Compound & Symmetry & Case & Functional & Volume [Å³ per atom] & experiment \\
\hline
CuMoO$_4$-III & - & - & r²SCAN+U & 11.2 & volume = 11.13 Å³/atom (diffraction) \\
CdHgZn2Se4 & R3m & - & r²SCAN+D3(BJ)-ATM & 25.5 & - \\
rock-salt CsH & Fm-3m & - & optB86b-vdW & 31.1 & volume = 32.40 Å³/atom (diffraction) \\
Fe3TiO6 & P1 & - & r²SCAN+U & 10.4 & - \\
beta-Si$_3$N$_4$ & - & uniaxially strained by +1% along [0001] & SG4 & 10.5 & unstrained Si3N4 (P63/m): volume = 10.39 Å³/atom (200 K, diffraction) \\
Ba$_4$SnSb & I4$_1$/amd, No. 141 & - & DFT-r2SCAN & 48.2 & - \\
PdB & P2/m, No. 10 & - & DFT-r2SCAN & 11.3 & - \\
YScFe4B4 & P4/mmm & - & DFT-r2SCAN & 11.2 & - \\
BaLaAlSiO$_6$ & F-43m, No. 216 & - & DFT-r2SCAN & 10.9 & - \\
LiFe2Ga4 & P4/mmm & - & DFT-r2SCAN & 14.2 & - \\
Cs$_2$NbBr$_6$ & Fm-3m, No. 225 & - & r²SCAN+rVV10 & 33.9 & - \\
AgCuVO$_4$ & Pnma, No. 62 & - & DFT-r2SCAN & 11.9 & - \\
Ti$_2$MoC & C2/m, No. 12 & - & HISS & 12.9 & - \\
CsRuIr$_3$As$_4$ & Pma2, No. 28 & - & DFT-r2SCAN & 27.4 & - \\
GdCuAl$_4$Ge$_2$ & R-3m, No. 166 & - & PET-OMat-S (machine-learned potential) & 19.3 & - \\
BaPd(PO$_4$)$_2$ & R-3, No. 148 & - & DFT-r2SCAN & 12.6 & - \\
Hf$_6$RuTe$_2$ & P-62m, No. 189 & - & DFT-r2SCAN & 20.9 & - \\
CsOs$_2$O$_6$ & Fd-3m, No. 227 & - & DFT (LDA) & 14.1 & - \\
ordered ZrTaSi$_{0.25}$Ge$_{0.75}$ & Amm2, No. 38 & - & DFT-PBEsol & 18.1 & - \\
CeMnCl$_6$ & P4$_2$nm, No. 102 & - & r²SCAN+U & 27.8 & - \\
Cs$_4$CuAuAs$_2$ & C2/m, No. 12 & - & DFT-r2SCAN & 36.0 & - \\
TlAg$_2$RhBr$_6$ & R-3, No. 148 & - & r²SCAN+rVV10 & 28.5 & - \\
Mg2LaAs2 & P-3m1 & +3% biaxial strain in the (0001) plane & DFT-r2SCAN & 24.9 & - \\
NiAs-type AuSn & - & - & r²SCAN0 & 22.7 & volume = 22.35 Å³/atom (diffraction) \\